First-principles data

monoclinic Hf1 N3 Ti2 (space group C2/m, monoclinic)
functional: MACE-MPA-0 (machine-learned potential)
energy of formation: -1.78 eV/atom

C14 WBe2 (space group P63/mmc, hexagonal)
functional: DFT (r2SCAN)
energy of formation: -0.32 eV/atom

tetragonal Ga4 La2 N1 O1 Si4 (space group P4/mmm, tetragonal)
functional: DFT-PBEsol
energy of formation: -0.52 eV/atom

cubic Mg2 Si1 (space group Fm-3m, cubic)
functional: MS2
energy of formation: -0.15 eV/atom
lab value: formation enthalpy = -0.23 eV/atom

rhombohedral Hf1 In1 S1 Se1 (space group R3m, rhombohedral)
functional: optB88-vdW
energy of formation: -1.21 eV/atom

TiSn2S2Te2Se2 (space group C2/m)
functional: r2SCAN+D3(BJ)
energy of formation: -0.59 eV/atom

monoclinic Cu1 Li5 O12 Si3 Sr3 (space group P21, monoclinic)
functional: DFT (r2SCAN)
energy of formation: -2.75 eV/atom

monoclinic Ag1 As1 Li2 S3 Se1 (space group Cm, monoclinic)
functional: DFT-PBEsol
energy of formation: -0.55 eV/atom

tetragonal In1 Ti3 (space group P4/mmm, tetragonal)
functional: DFT-PBEsol
energy of formation: -0.12 eV/atom

monoclinic C12H12N2OS (space group P21, monoclinic)
functional: r2SCAN+rVV10
energy of formation: -0.10 eV/atom

cubic Bi1 Ca1 Hg1 Na1 (space group F-43m, cubic)
functional: r2SCAN+rVV10
energy of formation: -0.67 eV/atom

cubic Ba1 S1 (space group Pm-3m, cubic)
functional: DFT (r2SCAN)
energy of formation: -2.20 eV/atom
lab value: Ba1 S1 (Fm-3m): formation enthalpy = -111.1 kcal/mol (alternative value)

cubic Ir1 Mn1 Nb1 Ru1 (space group F-43m, cubic)
functional: vdW-DF
remark: doubtful: it includes the strain energy of another functional's geometry
energy of formation: -0.31 eV/atom

CuBO2 delafossite
functional: r2SCAN+U
energy of formation: -1.21 eV/atom

trigonal Ce1 Mo2 O8 (space group P-3m1, trigonal)
functional: r2SCAN+rVV10
energy of formation: -2.50 eV/atom

tetragonal Mg1 Pb4 S4 Se1 (space group I4/m, tetragonal)
functional: r2SCAN+rVV10
energy of formation: -0.83 eV/atom

cubic Rh1 Te1 Y1 (space group F-43m, cubic)
functional: DFT-PBEsol
energy of formation: -1.13 eV/atom

orthorhombic Ca1 O4 Zn3 (space group Amm2, orthorhombic)
functional: SevenNet-0 (machine-learned potential)
energy of formation: -1.76 eV/atom

tetragonal Cu1 Ti1 Zr1 (space group I4mm, tetragonal)
functional: r2SCAN+SOC
energy of formation: -0.12 eV/atom

tetragonal Al1 Cd1 Ga1 Se4 (space group I-4, tetragonal)
functional: r2SCAN+rVV10
energy of formation: -0.84 eV/atom

Na8CeO6 (space group R-3)
functional: DFT (r2SCAN)
energy of formation: -1.88 eV/atom

EuO (space group Fm-3m)
functional: vdW-DF-cx
energy of formation: -3.00 eV/atom
lab value: formation enthalpy = -589.9 kJ/mol (cubic, 298 K)

cubic ordered Rb0.75K0.25Cl (space group Pm-3m, cubic)
functional: r2SCAN+rVV10
energy of formation: -2.27 eV/atom

orthorhombic O3 Pt1 Sr1 (space group Cmcm, orthorhombic)
functional: SCAN+rVV10
energy of formation: -1.87 eV/atom